compound  symmetry  system  method  remark  bulk modulus [GPa]  measured
Ru3Ir  P63/mmc  -  r²SCAN  -  352  -
Ca2Pd6P  C2/m  -  r²SCAN  -  117  -
NbVCo2  P4/mmm  -  PET-OMat-S (machine-learned potential)  -  178  -
diaspore (AlO(OH))  Pnma  at the r2SCAN geometry  AFQMC, under hydrostatic pressure  in a supercell of 32 atoms, carried to the infinite crystal by the RPA  146  bulk modulus 145.3 GPa (ultrasonics by Haussühl)
Pd8Cu  I4/mmm  -  MACE-MPA-0 (machine-learned potential)  -  144  -
ordered Ba0.2Ca0.8Ag  P4/mmm  -  r²SCAN  -  37  -
Al2VBO6  Pnma  -  r2SCAN+U  -  222  -
ZrTe  P-6m2  -  PBEsol  -  106  -